DFT results

At the DD-r2SCANH with spin-orbit coupling level, ThSeS (space group Pnma) shows a computed bandgap of 1.2 eV.
At the DFT-HSE06 level, Mo4B2C3 (space group P63/mmc) shows a computed bandgap of 0.0 eV.
According to B3LYP, BaAlGeH (space group P3m1) has a computed bandgap of 1.7 eV.
At the DFT (LDA) level, 3C-silicon carbide shows a computed bandgap of 1.3 eV. Experimentally, it has a band gap of 2.3 eV (β, sphalerite, 298 K).
According to DFT (LDA), Rb (rubidium) (space group Im-3m) (under an applied pressure of 6 GPa) has a computed bandgap of 0.0 eV. When Rb (Im-3m) at ambient pressure is measured, the band gap is 0 eV (a metal, no gap).
According to DFT-r2SCAN, RaCaPb2F8 (space group P4/mmm) has a computed bandgap of 4.6 eV.
According to DFT-PBE, VC2 (space group P6/mmm) (keeping the VB2 lattice) has a computed bandgap of 0.0 eV.
According to DFT-PBEsol, Co2ZrSi2 (space group I4/mmm) (under an applied pressure of 10 GPa) has a computed bandgap of 0.0 eV.
At the GW (G0W0 from r2SCAN) level, RbSrCl3 (space group R-3) (start: r²SCAN) shows a computed bandgap of 8.5 eV.
At the DFT-r2SCAN level, Li3In3Sn2Si (space group Cc) shows a computed bandgap of 0.2 eV.
According to DFT-r2SCAN, Na4B2O5 (space group Cmcm) has a computed bandgap of 3.9 eV.
According to WC, NaYAsBr (space group R3m) ((0001) biaxial strain, ε = -1%) has a computed bandgap of 1.8 eV.
According to DFT-HSE06, Na5AuBi2 (space group P-6m2) has a computed bandgap of 0.0 eV.
According to DFT-HSE06, LiNO3·H2O (space group P1) has a computed bandgap of 5.5 eV.
At the DFT-HSE06 level, LuAuOSe (space group Cmme) shows a computed bandgap of 1.0 eV.
At the r2SCAN+rVV10 level, the (11-20) facet of CrN (chromium nitride) (space group P-6m2) (5.4-Å-thick slab) shows a computed bandgap of 0.0 eV.